Calculated properties

tetragonal cobalt nickel indium carbide (Co2NiInC) (space group P4/mmm, tetragonal) / r2SCAN + spin-orbit coupling / Co orbital moment for magnetization along the a axis 0.048 μB
monoclinic intermetallic Fe3CoNi2 (space group C2/m, monoclinic) / DFT (PBEsol) / mean Ni-site bond distance (CN = 12) 2.478 Å
CrRh2Pd (space group P4/mmm) / r2SCAN meta-GGA / atomic volume 13.8 Å^3/atom
orthorhombic intermetallic Mn3Rh13 (space group Amm2, orthorhombic) / r2SCAN meta-GGA / elastic shear modulus 127 GPa / Young's modulus E 322 GPa / lateral contraction ratio ν 0.27 / theoretical density 11.4 g/cm3 / K 231 GPa / A^U 0.44
monoclinic strontium platinum rhodium oxide (Sr2PtRhO6) (space group C2/m, monoclinic) / r2SCAN meta-GGA / occupation n_5d per Pt atom 7.6 / platinum 5d band centre (filled states only, valence band top at zero) -4.19 eV / occupation n_4d per Rh atom 7.0 / rhodium 4d band centre (filled states only, valence band top at zero) -3.45 eV / occupation n_2p per O atom 5.0 / oxygen 2p band centre (filled states only, valence band top at zero) -3.34 eV
HgCd4F10 (space group R-3m) / r2SCAN shifted to the HSE06 gap / n_⊥c (λ = 589 nm) 1.64 / c-axis refractive index at 589 nm 1.65
orthorhombic calcium platinum tin oxide (CaPtSn2O6) (space group Cmmm, orthorhombic) / r2SCAN, quasi-harmonic to first order / direction-averaged linear expansion coefficient α_L(300 K) computed with the r2SCAN functional 6.0 ×10⁻⁶ K⁻¹ / linear thermal expansivity α averaged from 300 K to 1000 K using the r2SCAN meta-GGA 7.4 ×10⁻⁶ K⁻¹ / mode-averaged Grüneisen parameter at 300 K calculated with the r²SCAN functional 1.22 / isochoric temperature derivative of pressure at 300 K from r2SCAN 3.05 MPa/K
MnNb2O6 (space group Pbcn) / BLYP / atomic volume 12.3 Å^3/atom; vs lab value: volume = 11.73 Å³/atom (diffraction)